- Ba2Pd8P (space group Amm2, orthorhombic): DFT-r2SCAN bulk modulus B_0 104 GPa
- Ba2SnTe3 (space group P-3m1, trigonal): DFT-PBEsol bulk modulus B_0 36 GPa
- YAl7N8 (space group Cm): DFT-r2SCAN bulk modulus B_0 188 GPa
- CsRhSe2 (space group R-3m, rhombohedral): PET-OMat-S (machine-learned potential) bulk modulus B_0 49 GPa
- Pd3Al (space group P4/mbm, tetragonal): DFT-r2SCAN bulk modulus B_0 174 GPa
- Ba2Pd6SbP (space group R-3m, rhombohedral): DFT-r2SCAN bulk modulus B_0 89 GPa
- MoIn31Sn15SbTe16 (space group P1, triclinic): r2SCAN+rVV10 bulk modulus B_0 38 GPa
- CaYGe2 (space group Amm2, orthorhombic): DFT-r2SCAN bulk modulus B_0 68 GPa
- Ca4Te3Se (space group Cmmm, orthorhombic): r2SCAN+rVV10 bulk modulus B_0 44 GPa
- CrMnAl (space group I4mm, tetragonal): DFT-HSE06 bulk modulus B_0 218 GPa
- La5Te5S2 (space group C2/m, monoclinic): r2SCAN+rVV10 bulk modulus B_0 55 GPa
- Sc2Mo (space group P4/nmm, tetragonal): DFT-r2SCAN bulk modulus B_0 81 GPa
- MnCrTi3(PO4)6 (space group P1): r2SCAN+U bulk modulus B_0 113 GPa
- BaPdO3 (space group P63cm, hexagonal): DFT-r2SCAN bulk modulus B_0 77 GPa
- La2Fe4RhB4 (space group Fmmm, orthorhombic): MACE-MPA-0 (machine-learned potential) bulk modulus B_0 150 GPa
- Ti3Ga2B4 (space group P-6m2, hexagonal): DFT-r2SCAN bulk modulus B_0 169 GPa
- Mo2Al2C (space group P63/mmc, hexagonal): DFT-PBEsol bulk modulus B_0 154 GPa
- AlSc2Hf (space group P4/mmm, tetragonal): PET-MAD-S 1.6 (machine-learned potential) bulk modulus B_0 72 GPa
- CsKAg2ZrS4 (space group P2, monoclinic): DFT-PBEsol bulk modulus B_0 26 GPa
- CaAgCrF6 (space group P-31c, trigonal): r2SCAN+U bulk modulus B_0 48 GPa
- Sr2NiRh4Sb3 (space group P-4m2, tetragonal): DFT-r2SCAN bulk modulus B_0 109 GPa
- Ta10Sb5As2I (space group Pm): r2SCAN+rVV10 bulk modulus B_0 121 GPa
- Cu2Mn3Sn(PO4)6 (space group P1, triclinic): r2SCAN+U bulk modulus B_0 122 GPa
- InGa4AlP6 (space group P3m1): HISS bulk modulus B_0 92 GPa
- Hf2N2Te (space group Immm, orthorhombic): MACE-MPA-0+D3(BJ) (machine-learned potential) bulk modulus B_0 118 GPa
- Pt2OS (space group P-4m2, tetragonal): DFT-r2SCAN bulk modulus B_0 175 GPa
- LaY5Ag4 (space group P4/mmm, tetragonal): DFT-r2SCAN bulk modulus B_0 55 GPa
- Ag4Au (space group C2/m, monoclinic): DFT-r2SCAN bulk modulus B_0 112 GPa
- SiO2 (space group P2, monoclinic): r2SCAN+rVV10 bulk modulus B_0 28 GPa; vs expt.: SiO2 (P42/mnm): bulk modulus = 300 GPa (polycrystal, ultrasonic velocities and Archimedes density)
- MgWSe4 (space group P2/c, monoclinic): PET-OMAD-S (machine-learned potential) bulk modulus B_0 55 GPa
- CaTh3N4 (space group Cmmm, orthorhombic): r2SCAN+rVV10 bulk modulus B_0 162 GPa
- TiSnO4 (space group I-4m2, tetragonal): DFT-PBEsol bulk modulus B_0 179 GPa